First-principles data

[r²SCAN+rVV10 with HSE06 band edges] orthorhombic Fe₃C(110)/trigonal SrMg₂As₂(101̄1) stack (remark: this method failed a lab check: a barrier's change between two metals on one substrate): ΦBn = 0.673 eV, ΦBp = 1.18 eV
[HSE06+SOC] stannite copper cadmium tin sulphide (I4̄2m): intrinsic Seebeck coefficient at 600 K with DOS scattering = -896 μV/K, intrinsic Seebeck coefficient at 900 K with DOS scattering = -591 μV/K
[r²SCAN+rVV10 shifted to the HSE06 gap] Cs₂Li₂TeSe (P4mm): E_onset (direct absorption, α = 1/μm) = 3.12 eV, calculated absorption threshold measured from the band-gap energy = 0.03 eV, E_onset (direct absorption, α = 10/μm) = 4.00 eV, α_direct at λ = 589 nm = 0.00 per μm, photovoltaic efficiency limit of a 0.5 μm film from direct optical transitions = 2.9 %
[r2SCAN] AgGaGeS4 (I-4): effective hole mass parallel to the ab plane = 1.8 m_e, effective hole mass along the crystallographic c axis = 3.1 m_e
[r²SCAN+rVV10] amorphous As29Te56Se15 (remark: a learned potential made the glass; this method failed its lab check; its conductivities tend to be low): thermal conductivity (Allen-Feldman, 100 K) = 0.125 W/m-K, thermal conductivity (Allen-Feldman, 150 K) = 0.129 W/m-K, thermal conductivity (Allen-Feldman, 200 K) = 0.131 W/m-K, thermal conductivity (Allen-Feldman, 250 K) = 0.131 W/m-K, thermal conductivity (Allen-Feldman, 400 K) = 0.132 W/m-K, thermal conductivity (Allen-Feldman, 500 K) = 0.132 W/m-K
[r2SCAN] Li₂MgH₄ (Pbam): B0 = 37 GPa
[r²SCAN+U] K2AgCoF6 (P-1): volume = 15 Å^3/atom
[r²SCAN+U shifted to the HSE06 gap] Cu2Fe5(PO4)6 (P-1): calculated absorption threshold measured from the band-gap energy = 0.00 eV, E_onset (direct absorption, α = 10/μm) = 1.61 eV, α_direct at λ = 589 nm = 0.00 per μm, photovoltaic efficiency limit of a 0.5 μm film from direct optical transitions = 8.5 %
[PBEsol+SOC] TiNi4 (R-3m) (remark: doubtful): magnetic moment = 0.3 μB/atom
[r2SCAN] KSmP₄O₁₂ (C2/c): B/G = 1.16, longitudinal sound velocity = 4.60 km/s, transverse speed of sound = 2.92 km/s, average speed of sound = 3.21 km/s, θ_Debye = 402 K, minimum phonon thermal conductivity = 1.0 W/m-K
[HSE03] Ba₂As (I4/mmm), +1.5% biaxial strain in the (100) plane: volume = 39 Å^3/atom; vs experimental value: unstrained Ba2As (I4/mmm): volume 38.07 Å³/atom (diffraction)
[HSE06] PdAu₂In (P4/mmm): density of states N(E) averaged over approximately EF ± 0.2 eV = 0.346 states/eV per atom, Fermi velocity averaged over the Fermi surface = 8.664 10⁵ m/s
[r²SCAN+rVV10] La₆Ir₂Se₃S (C2/m) (remark: metallic, and in good metals electrons carry most of the heat): B/G = 2.25, longitudinal sound velocity = 3.92 km/s, transverse speed of sound = 2.07 km/s, average speed of sound = 2.31 km/s, θ_Debye = 228 K, minimum phonon thermal conductivity = 0.49 W/m-K
[r²SCAN+U+rVV10] caesium tetrachlorocuprate (Cs₂CuCl₄) (Pnma): paramagnetic Curie–Weiss temperature = -3.3 K
[r²SCAN+rVV10] C6H6Li2O6 (C2/m): conduction-band effective mass = 4.60 m_e
[r²SCAN+rVV10] Ca₂HfZrSb₄ (P2/m): stiffness coefficient c44 = 51.4 GPa, stiffness coefficient c55 = 51.2 GPa, stiffness coefficient c66 = 37.8 GPa, stiffness coefficient c15 = -21.0 GPa, stiffness coefficient c25 = 21.3 GPa, stiffness coefficient c35 = 0.0 GPa